First-principles data

Formula, Symmetry, System, Theory, Remark, Result, measured
Rh(SO4)F, P-1, -, r²SCAN, -, heat of formation -1.33 eV per atom, -
Ca2GeP2, P21/c, -, HSE06, -, computed electronic band gap 0.97 eV, -
MoWO5, Amm2, -, r²SCAN, -, minimum optical phonon frequency ω_min at the Γ point (imaginary modes negative) 85.76 1/cm, -
YSi4B18C, C2/m, -, r²SCAN, -, energy above the ground-state hull 2 meV per atom; atomisation energy per atom 6.14 eV per atom; density 2.90 g cm⁻³, -
Ca2MnIr3Ga4, P-4m2, -, r²SCAN, -, logarithmic volume derivative of the magnetic moment 0.51; modulus of hydrostatic compression 108 GPa, -
half-Heusler LiAlGe, -, "N replacing Ge, in the growth regime where the defect forms most readily", r²SCAN with HSE06 band edges, -, defect formation energy at the valence band maximum (q = +1) 3.43 eV; defect formation energy at the valence band maximum (q = 0) 3.71 eV, -
PdAs, Pnma, -, r²SCAN, -, CIELAB lightness L* 84; CIELAB a* -1; yellowness (b*) 8; colour coordinate C* (CIELAB) 8, -
WC-type tantalum nitride, -, -, r²SCAN, -, density of electronic states g(E) within roughly 0.2 eV on either side of the Fermi level 0.028 states/eV per atom, -
BaO (100) [Fm-3m]/InN (10-10) [P63mc] heterojunction, -, -, r²SCAN+rVV10 with HSE06 band edges, -, Ev(BaO) - Ev(InN) -0.79 eV; Ec(BaO) - Ec(InN) 1.75 eV, -
YInTe2, P2/m, -, r²SCAN+rVV10, -, "hydrostatic pressure coefficient of the energy gap -174 meV/GPa; computed band gap volume deformation potential 5.10 eV; computed direct band gap deformation potential ∂Eg,dir/∂ln V 2.37 eV; modulus of hydrostatic compression 29.3 GPa", -
C6H12N4OS, P-1, -, r²SCAN+rVV10, -, energy above the ground-state hull 252 meV per atom; atomisation energy per atom 4.25 eV per atom; density 1.47 g cm⁻³, -
tungsten diselenide, P-6m2, -, HSE06+SOC, -, S_undoped(900 K) -76 μV K⁻¹, -
C24H16Cl2Cu2N2O2, P-1, -, HSE06, -, computed electronic band gap 1.97 eV, -
LaInS2, P63/mmc, -, mBEEF, doubtful: it includes the strain energy of another functional's geometry, heat of formation -1.58 eV per atom, -
CuC6N2H16Br4, P-1, -, HSE06, -, computed electronic band gap 2.17 eV, -
Ba2MnReO6, Fm-3m, -, r²SCAN, -, total magnetic moment per atom 0.40 μB/atom, saturation moment per atom 0.391 μB
Co3Ru, P63/mmc, -, r²SCAN, -, μ_0M_s 1.63 T; P(EF) -32 %, -
Sr2PaScBi4, P2/m, -, r²SCAN+rVV10, -, electron DOS effective mass 1.4 m_0; electron effective density of states (Nc) at room temperature 4.3e+19 cm⁻³; ΔE to next CB 0.00 eV; valence-band hole effective mass 0.73 m_0; density-of-states mass md* for holes 1.4 m_0; effective valence band density of states (300 K) 4.1e+19 cm⁻³, -
Na3RuO4, C2/m, -, r²SCAN, -, elastic constant C44 39.3 GPa; elastic constant C55 41.9 GPa; elastic constant C66 56.8 GPa; elastic constant C15 7.2 GPa; elastic constant C25 -2.4 GPa; elastic constant C35 3.3 GPa, -
(C3AsN3F8)3(C3AsN3IF7), P1, (001)-oriented surface, r²SCAN+rVV10, -, surface energy σ 0.07 J/m2, -
TiAuAl2, P4/mmm, -, HSE06, -, minimum optical phonon frequency ω_min at the Γ point (imaginary modes negative) 135.9 1/cm, -
CaNiSi, P213, -, r²SCAN, -, optical absorption per unit volume of a small spherical particle in water between 400 and 700 nm 21 μm²/μm³; optical absorption per unit volume of a small spherical particle in water between 700 and 1350 nm 5.2 μm²/μm³, -
magnesium germanium nitride, Cm, "Mg on the Ge site, Wyckoff position 2a at (0.75, 0, 0.27), chemical potentials set by the host's decomposition phases", r²SCAN with HSE06 band edges, further charges may be stable, formation energy ΔEf with the Fermi level at the center of the bandgap 1.92 eV, -
CuZn5Ga, C2/c, -, r²SCAN, -, 3d-projected local density of states at the Fermi level per eV per copper atom 0.051; 3d-projected local density of states at the Fermi level per eV per zinc atom 0.006; 4s-projected local density of states at the Fermi level per eV per gallium atom 0.063; 4p-projected local density of states at the Fermi level per eV per gallium atom 0.30, -